formula & symmetry & functional & result & measured \\
\hline
Ca$_{2}$PdSb$_{2}$ (calcium palladium antimonide) & C2/m, monoclinic & r²SCAN+rVV10 & main component V$_{zz}$ of the EFG tensor at Pd 2.97 ×10²¹ V/m²; palladium electric field gradient (EFG) asymmetry parameter 0.77; magnitude of e²qQ/h at the Pd site 47.5 MHz; max. NQR freq. (Pd) 13.0 MHz & - \\
CaIr2Ge2 & I4/mmm & r2SCAN & main component V$_{zz}$ of the EFG tensor at Ca -2.32 ×10²¹ V/m²; calcium electric field gradient (EFG) asymmetry parameter 0.00; magnitude of e²qQ/h at the Ca site 2.29 MHz; max. NQR freq. (Ca) 0.491 MHz; main component V$_{zz}$ of the EFG tensor at Ge 3.83 ×10²¹ V/m²; germanium electric field gradient (EFG) asymmetry parameter 0.00 & - \\
TlC3ON3 & C2/c & r2SCAN & main component V$_{zz}$ of the EFG tensor at Tl 4.73 ×10²¹ V/m²; thallium electric field gradient (EFG) asymmetry parameter 0.58; main component V$_{zz}$ of the EFG tensor at O -20.7 ×10²¹ V/m²; oxygen electric field gradient (EFG) asymmetry parameter 0.69; magnitude of e²qQ/h at the O site 12.8 MHz; max. NQR freq. (O) 3.57 MHz & - \\
NdRhSi3 & I4mm & r2SCAN & main component V$_{zz}$ of the EFG tensor at Rh -3.36 ×10²¹ V/m²; rhodium electric field gradient (EFG) asymmetry parameter 0.00 & - \\
IrO$_{6}$SiSr & P312, trigonal & r2SCAN & main component V$_{zz}$ of the EFG tensor at Sr -7.92 ×10²¹ V/m²; strontium electric field gradient (EFG) asymmetry parameter 0.01; magnitude of e²qQ/h at the Sr site 58.4 MHz; max. NQR freq. (Sr) 9.74 MHz & - \\
Ni$_{9}$GaSn$_{2}$ intermetallic & P4/mmm, tetragonal & r2SCAN & main component V$_{zz}$ of the EFG tensor at Ga -0.16 ×10²¹ V/m²; gallium electric field gradient (EFG) asymmetry parameter 0.00; magnitude of e²qQ/h at the Ga site 0.644 MHz; max. NQR freq. (Ga) 0.322 MHz; main component V$_{zz}$ of the EFG tensor at Sn 1.31 ×10²¹ V/m²; tin electric field gradient (EFG) asymmetry parameter 0.00 & - \\
PdAg4Au7 & P-1 & r2SCAN & main component V$_{zz}$ of the EFG tensor at Pd 1.14 ×10²¹ V/m²; palladium electric field gradient (EFG) asymmetry parameter 0.45; magnitude of e²qQ/h at the Pd site 18.1 MHz; max. NQR freq. (Pd) 5.24 MHz & - \\
C$_{3}$Ca$_{3}$CoN$_{3}$ & P6$_{3}$/m, hexagonal & r2SCAN & main component V$_{zz}$ of the EFG tensor at Ca 2.83 ×10²¹ V/m²; calcium electric field gradient (EFG) asymmetry parameter 0.41; magnitude of e²qQ/h at the Ca site 2.80 MHz; max. NQR freq. (Ca) 0.589 MHz; main component V$_{zz}$ of the EFG tensor at Co 0.41 ×10²¹ V/m²; cobalt electric field gradient (EFG) asymmetry parameter 0.00 & - \\
La$_{10}$In$_{3}$Sb$_{3}$ (lanthanum indium antimonide) & P-62m, hexagonal & r2SCAN & main component V$_{zz}$ of the EFG tensor at In 2.83 ×10²¹ V/m²; indium electric field gradient (EFG) asymmetry parameter 0.32; magnitude of e²qQ/h at the In site 52.9 MHz; max. NQR freq. (In) 8.74 MHz; main component V$_{zz}$ of the EFG tensor at Sb -6.42 ×10²¹ V/m²; antimony electric field gradient (EFG) asymmetry parameter 0.87 & - \\
C$_{14}$H$_{14}$O$_{3}$S & P-1, triclinic & r²SCAN+rVV10 & main component V$_{zz}$ of the EFG tensor at S 1.40 ×10²¹ V/m²; sulfur electric field gradient (EFG) asymmetry parameter 0.64; magnitude of e²qQ/h at the S site 2.34 MHz; max. NQR freq. (S) 1.25 MHz & - \\
YCrW2O8 & P2/c & r²SCAN+U & main component V$_{zz}$ of the EFG tensor at Y -9.75 ×10²¹ V/m²; yttrium electric field gradient (EFG) asymmetry parameter 0.67; main component V$_{zz}$ of the EFG tensor at Cr -6.30 ×10²¹ V/m²; chromium electric field gradient (EFG) asymmetry parameter 0.16; magnitude of e²qQ/h at the Cr site 22.8 MHz; max. NQR freq. (Cr) 11.5 MHz & - \\
2H-NbSe$_{2}$ & - & r²SCAN+rVV10 & main component V$_{zz}$ of the EFG tensor at Nb -7.92 ×10²¹ V/m²; niobium electric field gradient (EFG) asymmetry parameter 0.00; magnitude of e²qQ/h at the Nb site 61.3 MHz; max. NQR freq. (Nb) 10.2 MHz; main component V$_{zz}$ of the EFG tensor at Se -6.27 ×10²¹ V/m²; selenium electric field gradient (EFG) asymmetry parameter 0.00 & quadrupole coupling = 62 MHz (for Nb, roughly, for ⁹³Nb, above the charge-density-wave transition, by nuclear magnetic resonance) \\
ClCuGaI$_{3}$ & P1, triclinic & r²SCAN+rVV10 & main component V$_{zz}$ of the EFG tensor at Cu -0.73 ×10²¹ V/m²; copper electric field gradient (EFG) asymmetry parameter 0.43; magnitude of e²qQ/h at the Cu site 3.88 MHz; max. NQR freq. (Cu) 2.00 MHz; main component V$_{zz}$ of the EFG tensor at Ga -0.38 ×10²¹ V/m²; gallium electric field gradient (EFG) asymmetry parameter 0.80 & - \\
Ni$_{3}$Cu intermetallic & Pmm2, orthorhombic & r2SCAN & main component V$_{zz}$ of the EFG tensor at Cu 0.77 ×10²¹ V/m²; copper electric field gradient (EFG) asymmetry parameter 0.51; magnitude of e²qQ/h at the Cu site 4.10 MHz; max. NQR freq. (Cu) 2.13 MHz & - \\
Cs$_{2}$MnO$_{4}$Si & Cmc2$_{1}$, orthorhombic & r²SCAN+U & main component V$_{zz}$ of the EFG tensor at Mn 8.04 ×10²¹ V/m²; manganese electric field gradient (EFG) asymmetry parameter 0.17; magnitude of e²qQ/h at the Mn site 64.1 MHz; max. NQR freq. (Mn) 19.1 MHz; main component V$_{zz}$ of the EFG tensor at Si 1.02 ×10²¹ V/m²; silicon electric field gradient (EFG) asymmetry parameter 0.48 & - \\
LaYNi$_{2}$Ga$_{2}$ intermetallic & P-3m1, trigonal & r2SCAN & main component V$_{zz}$ of the EFG tensor at Ni 6.35 ×10²¹ V/m²; nickel electric field gradient (EFG) asymmetry parameter 0.00; magnitude of e²qQ/h at the Ni site 24.9 MHz; max. NQR freq. (Ni) 12.4 MHz; main component V$_{zz}$ of the EFG tensor at Ga 12.9 ×10²¹ V/m²; gallium electric field gradient (EFG) asymmetry parameter 0.00 & - \\
alpha-BrNTi & - & r²SCAN+rVV10 & main component V$_{zz}$ of the EFG tensor at Ti 5.68 ×10²¹ V/m²; titanium electric field gradient (EFG) asymmetry parameter 0.59; magnitude of e²qQ/h at the Ti site 33.9 MHz; max. NQR freq. (Ti) 7.00 MHz; main component V$_{zz}$ of the EFG tensor at N 0.47 ×10²¹ V/m²; nitrogen electric field gradient (EFG) asymmetry parameter 0.43 & - \\
Mg$_{2}$CuSi (magnesium copper silicide) & Amm2, orthorhombic & r2SCAN & main component V$_{zz}$ of the EFG tensor at Cu 3.98 ×10²¹ V/m²; copper electric field gradient (EFG) asymmetry parameter 0.43; magnitude of e²qQ/h at the Cu site 21.2 MHz; max. NQR freq. (Cu) 10.9 MHz; main component V$_{zz}$ of the EFG tensor at Si 4.94 ×10²¹ V/m²; silicon electric field gradient (EFG) asymmetry parameter 0.61 & - \\
Br$_{2}$Cl$_{4}$Cs$_{2}$Mn & I4/mmm, tetragonal & r²SCAN+U+rVV10 & main component V$_{zz}$ of the EFG tensor at Cs 1.45 ×10²¹ V/m²; cesium electric field gradient (EFG) asymmetry parameter 0.00; magnitude of e²qQ/h at the Cs site 0.120 MHz; max. NQR freq. (Cs) 0.026 MHz; main component V$_{zz}$ of the EFG tensor at Mn 0.86 ×10²¹ V/m²; manganese electric field gradient (EFG) asymmetry parameter 0.00 & - \\
ordered NbTe$_{0.5}$S$_{1.5}$ & Pm, monoclinic & r²SCAN+rVV10 & main component V$_{zz}$ of the EFG tensor at Te -15.0 ×10²¹ V/m²; tellurium electric field gradient (EFG) asymmetry parameter 0.94 & - \\
YCd$_{2}$NpO$_{6}$ (yttrium cadmium neptunium oxide) & R3, rhombohedral & r²SCAN+U & main component V$_{zz}$ of the EFG tensor at Y 1.44 ×10²¹ V/m²; yttrium electric field gradient (EFG) asymmetry parameter 0.00 & - \\
Sc3RhPdGa3Ge & P-6 & r2SCAN & main component V$_{zz}$ of the EFG tensor at Sc -0.64 ×10²¹ V/m²; scandium electric field gradient (EFG) asymmetry parameter 0.34; magnitude of e²qQ/h at the Sc site 3.43 MHz; max. NQR freq. (Sc) 0.726 MHz; main component V$_{zz}$ of the EFG tensor at Rh 4.75 ×10²¹ V/m²; rhodium electric field gradient (EFG) asymmetry parameter 0.00 & - \\
Lu(CO3)(OH) & P212121 & r2SCAN & main component V$_{zz}$ of the EFG tensor at Lu -24.4 ×10²¹ V/m²; lutetium electric field gradient (EFG) asymmetry parameter 0.35; magnitude of e²qQ/h at the Lu site 2056 MHz; max. NQR freq. (Lu) 435 MHz; main component V$_{zz}$ of the EFG tensor at H 4.14 ×10²¹ V/m²; hydrogen electric field gradient (EFG) asymmetry parameter 0.04 & - \\
P$_{4}$SbY$_{6}$ & Cmcm, orthorhombic & r2SCAN & main component V$_{zz}$ of the EFG tensor at Sb -11.5 ×10²¹ V/m²; antimony electric field gradient (EFG) asymmetry parameter 0.79; magnitude of e²qQ/h at the Sb site 151 MHz; max. NQR freq. (Sb) 41.3 MHz & - \\
La$_{3}$PdPt$_{2}$Pb$_{3}$ intermetallic & P-62m, hexagonal & r2SCAN & main component V$_{zz}$ of the EFG tensor at Pb 21.8 ×10²¹ V/m²; lead electric field gradient (EFG) asymmetry parameter 0.63 & - \\
Bi5CoFe4O15 & P1 & r²SCAN+U & main component V$_{zz}$ of the EFG tensor at Co 15.0 ×10²¹ V/m²; cobalt electric field gradient (EFG) asymmetry parameter 0.06; magnitude of e²qQ/h at the Co site 152 MHz; max. NQR freq. (Co) 32.5 MHz & - \\
dravite (Al$_{6}$B$_{3}$H$_{4}$Mg$_{3}$NaO$_{31}$Si$_{6}$) & - & r2SCAN & main component V$_{zz}$ of the EFG tensor at Si 1.60 ×10²¹ V/m²; silicon electric field gradient (EFG) asymmetry parameter 0.87; main component V$_{zz}$ of the EFG tensor at B 2.84 ×10²¹ V/m²; boron electric field gradient (EFG) asymmetry parameter 0.29; magnitude of e²qQ/h at the B site 2.79 MHz; max. NQR freq. (B) 1.41 MHz & - \\
La$_{3}$Mg$_{3}$IrPt$_{2}$ intermetallic & P-62m, hexagonal & r2SCAN & main component V$_{zz}$ of the EFG tensor at La -3.29 ×10²¹ V/m²; lanthanum electric field gradient (EFG) asymmetry parameter 0.40; magnitude of e²qQ/h at the La site 16.4 MHz; max. NQR freq. (La) 3.45 MHz; main component V$_{zz}$ of the EFG tensor at Mg 0.99 ×10²¹ V/m²; magnesium electric field gradient (EFG) asymmetry parameter 0.30 & - \\
Li13P4N10Cl3 & Fm-3m & r2SCAN & main component V$_{zz}$ of the EFG tensor at P -5.62 ×10²¹ V/m²; phosphorus electric field gradient (EFG) asymmetry parameter 0.00; main component V$_{zz}$ of the EFG tensor at Cl -3.51 ×10²¹ V/m²; chlorine electric field gradient (EFG) asymmetry parameter 0.00; magnitude of e²qQ/h at the Cl site 6.94 MHz; max. NQR freq. (Cl) 3.47 MHz & - \\
AgBO$_{2}$ & C2/c, monoclinic & r²SCAN+rVV10 & main component V$_{zz}$ of the EFG tensor at O -6.80 ×10²¹ V/m²; oxygen electric field gradient (EFG) asymmetry parameter 0.08; magnitude of e²qQ/h at the O site 4.21 MHz; max. NQR freq. (O) 1.26 MHz & - \\
ZnTa$_{2}$N$_{4}$ (zinc tantalum nitride) & Fd-3m, cubic & r2SCAN & main component V$_{zz}$ of the EFG tensor at Zn 0.00 ×10²¹ V/m²; main component V$_{zz}$ of the EFG tensor at Ta -4.69 ×10²¹ V/m²; tantalum electric field gradient (EFG) asymmetry parameter 0.00; magnitude of e²qQ/h at the Ta site 360 MHz; max. NQR freq. (Ta) 77.0 MHz; main component V$_{zz}$ of the EFG tensor at N 1.35 ×10²¹ V/m² & - \\
zircon-type BNbO$_{4}$ & - & r2SCAN & main component V$_{zz}$ of the EFG tensor at Nb -2.34 ×10²¹ V/m²; niobium electric field gradient (EFG) asymmetry parameter 0.00; magnitude of e²qQ/h at the Nb site 18.1 MHz; max. NQR freq. (Nb) 3.01 MHz; main component V$_{zz}$ of the EFG tensor at B -0.072 ×10²¹ V/m²; boron electric field gradient (EFG) asymmetry parameter 0.00 & - \\